Computed values

When LuCuO3 (space group No. 62) (at 300 K) is calculated with DFT (r2SCAN), the phonon frequency below which 50% of the heat is carried is 63 1/cm and the phonon frequency below which 90% of the heat is carried is 244 1/cm.
We ran DFT (r2SCAN) on bcc hafnium (remark: elastically unstable) and found that its stiffness matrix element C11 is 66.1 GPa, its stiffness matrix element C12 is 120 GPa and its stiffness matrix element C44 is 56.5 GPa.
We ran DFT (r2SCAN) on Bi2Se2S (space group R-3m) and found that its G is 15 GPa and its Young's modulus of elasticity is 37 GPa.
When MnFe8Co3Ni4 (space group No. 99) is calculated with HSEsol, the calculated bandgap is 0.0 eV.
When MgPt2RhO6 (space group No. 65) is calculated with DFT (r2SCAN), the real relative permittivity (n² − k²) at 633 nm is 9.8 and the ε″(633 nm) is 4.2.
Experimentally, unstrained AgGaS2 (I-42d) has a bulk modulus of 60 GPa (isothermal, static compression). When AgGaS2 (space group P3m1) (on the lattice of AgAlS2) is calculated with DFT-PBEsol, the bulk modulus B0 is 96 GPa.
We ran HSE06+SOC on hole transport in Ca3Ga2P4 (space group No. 15) and found that its absolute Seebeck coefficient S(T = 300 K) at doping level N = 1e+18 cm⁻³ is 367 μV K⁻¹, its absolute Seebeck coefficient S(T = 300 K) at doping level N = 1e+19 cm⁻³ is 181 μV K⁻¹ and its absolute Seebeck coefficient S(T = 300 K) at doping level N = 1e+20 cm⁻³ is 58 μV K⁻¹.
We ran r2SCAN+rVV10 on silver aluminium telluride (space group No. 33) (remark: doubtful: it includes the strain energy of another functional's geometry) and found that its heat of formation is -0.4 eV atom⁻¹.
We ran DFT (r2SCAN) on the (10-10) surface of Y2MgNi16 (space group R3m) and found that its surface formation energy is 2.1 J m⁻².
Measurements on PbS (Fm-3m) find a shear modulus of 27.9 GPa (isotropic average of measured elastic constants), a Young's modulus of 70.4 GPa (ultrasonic pulse echo), a Poisson's ratio of 0.28 (rock salt, ultrasonic sound velocity), a C11 of 127 GPa (rock salt, 300 K) and a C12 of 29.8 GPa (300 K). When rock-salt lead(II) sulfide is calculated with r2SCAN+D4, the isotropic shear modulus is 33.0 GPa, the isotropic Young's modulus is 83.4 GPa, the effective isotropic Poisson ratio is 0.264, the c11 is 144 GPa, the c12 is 16.3 GPa and the c13 is 16.3 GPa.
When ZrSbS4 (space group No. 12) is calculated with r2SCAN+rVV10, the absorption cross section per particle volume (C_abs/V) for a small sphere immersed in water, 400 to 700 nm is 10 μm²/μm³ and the absorption cross section per particle volume (C_abs/V) for a small sphere immersed in water, 700 to 1350 nm is 5.1 μm²/μm³.
When Nb4Cu3 (space group No. 191) is calculated with HISS, the c33 is 345.6 GPa, the c44 is 68.36 GPa, the Hill-averaged Poisson ratio is 0.326, the speed of sound (longitudinal, polycrystalline) is 5.553 km/s, the transverse wave speed cT in a polycrystalline solid is 2.822 km/s and the Debye temperature from elastic constants is 379.9 K.
When Zn2SiTe4 (space group No. 82) is calculated with DFT (r2SCAN), the volume is 30 Å³/atom.
When Hg5At2 (space group No. 12) is calculated with r2SCAN+rVV10 shifted to the HSE06 gap, the calculated absorption onset relative to the band gap is 0.53 eV, the absorption threshold for vertical transitions at α = 10 μm⁻¹ is 1.53 eV, the direct contribution to the absorption coefficient at 589 nm is 49 per μm and the ideal PCE at 0.5 μm absorber thickness (direct transitions only) is 13.5 %.
We ran hybrid DFT (HSE06) on ZnBe3Se4 (space group No. 25) and found that its Nv*K* for holes (HSE06) is 1.2, its minimum effective mass of holes over all directions at the HSE06 level is 0.27 m_e, its largest principal hole effective mass (HSE06) is 1.92 m_e, its smallest HSE06 direct gap between the top two valence bands near the band edge is 0.07 eV, its assured p-type complexity factor at the HSE06 level is 1.2 and its assured valence-band density of states effective mass at the HSE06 level is 0.61 m_e.
When SrHfRh (space group No. 129) is calculated with DFT (r2SCAN), the mean Bader effective charge QB of Sr is 1.24 e, the mean Bader effective charge QB of Hf is 1.27 e and the mean Bader effective charge QB of Rh is -2.51 e.
When La6As2P3Te (space group No. 12) is calculated with r2SCAN+rVV10, the DOS(EF) (with SOC) is 0.21 per eV per atom.
When RbBe2InCl6 (space group No. 15) is calculated with r2SCAN+rVV10, the E above hull is 73 meV per atom, the crystal binding energy relative to isolated atoms is 3.57 eV atom⁻¹ and the ρ is 2.58 g/cm^3.
We ran DFT (r2SCAN) on Sc3CuGa5 (space group No. 189) and found that its average Bader volume per Sc atom is 11.8 Å³, its average Bader volume per Cu atom is 16.6 Å³ and its average Bader volume per Ga atom is 20.2 Å³.
We ran r2SCAN+U shifted to the HSE06 gap on NaV2O4 (space group No. 15) and found that its calculated absorption onset relative to the band gap is 0.01 eV, its absorption threshold for vertical transitions at α = 10 μm⁻¹ is 1.54 eV and its ideal PCE at 0.5 μm absorber thickness (direct transitions only) is 32.3 %.
We ran DFT (r2SCAN) on La2Bi2Ti3O12 (space group No. 42) and found that its wavenumber ν̃ of the most intense IR line is 222 1/cm, its integrated molar absorption coefficient of the strongest IR band is 3814 km/mol, its total infrared absorption intensity is 30401 km/mol and its frequency of the highest polar LO mode is 845 1/cm.
When SrScAsO (space group No. 26) is calculated with DFT (r2SCAN), the electron effective mass m* is 1.50 m_e.
When Sr3Ga2Sb4 (space group No. 15) is calculated with r2SCAN+rVV10, the shortest Ga–Sb distance is 2.65 angstrom and the shortest Sr–Sb distance is 3.24 angstrom.
When B3Al2As4Sb (space group R3m) is calculated with DFT-PBEsol, the lowest zone-center optical phonon frequency (negative if imaginary) is 50.65 1/cm.
Experiment gives Au (Fm-3m) a volume of 16.88 Å³/atom (293 K, diffraction). We ran AM05 on fcc gold and found that its volume is 17 Å³/atom.
We ran hybrid DFT (HSE06) on C18H6Ca3O12 (space group R-3) and found that its calculated bandgap is 4.5 eV.
When CaLa2Pd2 (space group No. 127) is calculated with DFT (r2SCAN), the magnitude of the La quadrupole coupling constant is 31.4 MHz, the frequency of the uppermost La NQR line is 6.47 MHz, the EFG Vzz (Pd) is -3.21 ×10²¹ V/m², the Pd quadrupolar asymmetry parameter ηQ is 0.94, the magnitude of the Pd quadrupole coupling constant is 51.3 MHz and the frequency of the uppermost Pd NQR line is 13.7 MHz.
When LiNpSeS (space group No. 160) is calculated with DFT (r2SCAN), the calculated minimum direct energy gap is 0.60 eV.
We ran r2SCAN+rVV10 with HSE06 band edges on a rhombohedral CdCl2(0001)/trigonal TiS2(0001) junction and found that its VBO (CdCl2 relative to TiS2) is -2.65 eV and its CBO (CdCl2 relative to TiS2) is 1.60 eV.
We ran DFT (r2SCAN) on Hf2RhGe (space group No. 11) and found that its real relative permittivity (n² − k²) at 633 nm is 2.6 and its ε″(633 nm) is 18.
When RuPd4IrSi3 (space group Amm2) is calculated with DFT-PBEsol, the bulk modulus B0 is 214 GPa.
We ran DFT (r2SCAN) on Bi3ScO6 (space group No. 148) and found that its heat of formation is -1.9 eV atom⁻¹.